DFT results

With AM05, we obtain for Nb3CuAg in I4mm a density of states within about 0.4 eV of the Fermi energy of 0.627 states/eV per atom.
With a fit to the RPA's screening (on r2SCAN's bands), we obtain for Na2BaBi3TcO13 in P-3 a range-separation parameter of 1.28 Å⁻¹.
Calculations on ScMo2Al in P4mm with r²SCAN yield an electric field gradient (EFG) V_zz at scandium nuclei of -0.87 ×10²¹ V/m², an asymmetry parameter η of the Sc EFG tensor of 0.00, a Sc quadrupolar coupling magnitude of 4.63 MHz, a frequency of the uppermost Sc NQR line of 0.991 MHz, an electric field gradient (EFG) V_zz at aluminum nuclei of -0.71 ×10²¹ V/m² and an asymmetry parameter η of the Al EFG tensor of 0.00.
Calculations on PbCuAsO4 in P-1 (600 K) with r²SCAN yield a cubic-to-harmonic force ratio in percent at classical thermal displacements of 24, a % of heat-carrying phonon scattering from 4ph processes of 24 and a percentage of lattice thermal conductivity from wave-like tunnelling of 30.
With r2SCAN+U+rVV10, we obtain for CoAuF6 in P-1 a hole effective mass at 12° from the normal to the ac plane of 1.2 m₀ and a hole effective mass at 15° from [10−1] of 45 m₀.
Calculations on a vacancy on the O sublattice in MgCoBO4 in Pnma (Wyckoff 4c, x = 0.05, y = 0.25, z = 0.74, in the chemical potential limit that most favors the defect) with r2SCAN with HSE06 band edges yield a midgap formation energy of 2.47 eV.
Calculations on orthorhombic zinc monoantimonide with PBE+D3 yield a compression modulus of 56 GPa. In experiments on it, the bulk modulus is 54.8 GPa (roughly, at 300 K, from ultrasonic elastic constants).
Calculations on BaHf4N6 in Cmcm with r²SCAN yield a m_e*[100] of 0.34 m₀, an effective mass of electrons along the crystallographic c axis of 1.7 m₀ and an effective electron mass in the b direction of 1.9 m₀.
Calculations on Cs2K2BeSb2 in R-3m with r²SCAN yield a CBM effective mass of 0.29 m₀.
Calculations on the 99Ru Mössbauer spectrum of Y2RuAg in P4/mmm with r²SCAN yield a Ru isomer shift relative to Ru metal of -0.07 mm/s, a Ru quadrupole coupling constant of 0.34 mm/s, an electric field gradient (EFG) V_zz at ruthenium nuclei of 4.36 ×10²¹ V/m² and an asymmetry parameter η of the Ru EFG tensor of 0.00.
With r²SCAN, we obtain for Y2O2(O2) in C2/m (600 K) a median heat-carrier MFP of 17 nm, a thermal-conductivity-weighted median phonon group velocity of 3.7 km/s and a median lifetime of the phonons responsible for heat conduction of 4.2 ps.
Calculations on Cu2GeTe3(010) with a NbRu(110) overlayer with r2SCAN+rVV10 yield an ideal work of separation (W_sep) of 2.38 J/m², a minimum interfacial distance of 2.59 Å and a work function of the film minus that of the substrate of -0.186 eV.
With r²SCAN, we obtain for fergusonite holmium niobate a CBM effective mass of 1.90 m₀.
Calculations on SrMg2Bi2(0001) with a Li2Se(111) overlayer with r2SCAN+rVV10 yield an ideal work of separation (W_sep) of 0.441 J/m², a minimum interfacial distance of 2.83 Å and an interface dipole potential step ΔV of -1.39 eV.
Calculations on CuGe2AsTe in P2_1/c with r2SCAN+rVV10, from the optical spectrum yield a free-carrier plasma energy of 3.33 eV.
With vdW-DF3-opt1, we obtain for VB2 (vanadium diboride) in R-3m (ε_[0001] = +0.8%, uniaxial) a density of states within about 0.2 eV of the Fermi energy of 0.202 states/eV per atom.
With r²SCAN, we obtain for LaCu2Ge3 in I4/mmm a V/N of 18 Å^3/atom.
Calculations on n-type conduction in BiO2 (bismuth tetroxide) in C2/c with HSE06 + SOC yield a maximum PF/τ at 300 K of 7.9 ×10¹⁰ W/(m K² s), a maximum PF/τ at 600 K of 19 ×10¹⁰ W/(m K² s) and a maximum PF/τ at 900 K of 30 ×10¹⁰ W/(m K² s).
With r2SCAN with HSE06's shift, we obtain for non-crystalline GaSbTe (atomic ratio Ga:Sb:Te = 8:18:74) (remark: a learned potential made the glass; this method failed a lab check: Tauc gap, between like materials) a calculated optical band gap (Tauc) of 0.549 eV.
Calculations on Bi8Se7 in P-3m1 with r2SCAN+rVV10 yield a shear modulus G of 18.9 GPa, a modulus of elasticity of 48.3 GPa, a Poisson's ratio ν of 0.28, a crystallographic density D_x of 8.12 g/cm3, a bulk modulus of elasticity of 33.4 GPa and a universal anisotropy of 2.1.
Calculations on K2HgSiS2Se2 in C2 with DD-RSH-CAM+SOC yield a calculated minimum direct band gap of 2.995 eV.
With r2SCAN+rVV10, we obtain for HgC12N6H8Cl2 in P-1 an elastic constant C44 of 8.1 GPa, an elastic constant C55 of 11.3 GPa, an elastic constant C66 of 5.9 GPa, an elastic constant C14 of -0.2 GPa, an elastic constant C15 of -11.7 GPa and an elastic constant C16 of 4.9 GPa.
With r2SCAN+rVV10, we obtain for CuAu2SnTe4 in I-42m an E_f of -0.1 eV per atom.
Calculations on monoclinic MoO2(010) with a BaNbO3(100) overlayer with r2SCAN+rVV10 yield an ideal work of separation (W_sep) of 1.77 J/m², a minimum interfacial distance of 2.46 Å and a work function of the film minus that of the substrate of -3.78 eV.
Calculations on Mo4Au3O12 in Im-3 (+2% biaxial strain in the (001) plane) with PET-OMat-S (machine-learned potential) yield a V/N of 13 Å^3/atom.
Calculations on LiErW2O8 in P2/c with r²SCAN yield a density-of-states mass of conduction electrons of 5.3 m₀, a conduction band effective density of states N_c at 300 K of 3.1e+20 per cm³, a splitting between the lowest and second-lowest conduction bands of 0.00 eV, an effective mass of holes of 3.5 m₀, a m_dh* of 4.2 m₀ and an effective valence band density of states (300 K) of 2.2e+20 per cm³.
With r²SCAN, we obtain for MgRuAs in Pnma a real part of the dielectric function at 633 nm of 5.4 and an imaginary part of the dielectric constant at a wavelength of 633 nm of 17.
Calculations on TiNbGa2 in Amm2 with r²SCAN yield a density of electronic states at ε_F of 0.57 per eV per atom.
Calculations on Ca2PtZn in P4/mmm with r²SCAN yield a CIELAB lightness L* of 86, a color coordinate a* of -5, a CIE 1976 b* coordinate of 15 and a C* value in CIELAB color space of 16.
With r²SCAN, we obtain for Ba3Al2Ge2 in Immm a mean Ba on-site force constant of 50 N/m, a mean Al on-site force constant of 92 N/m and a mean Ge on-site force constant of 71 N/m.
Calculations on Hf3Ti in P6_3/mmc with r²SCAN yield a worst-axis resistivity scaling figure of merit ρ_0 × λ of 15.2 ×10⁻¹⁶ Ω m².
Calculations on Rh replacing Ir (next to 4 Ir and 8 Nb) in Nb3Ir4Zn in P4/mmm (1 out of 16) with r2SCAN+rVV10 yield a substitution energy of 0.2 eV.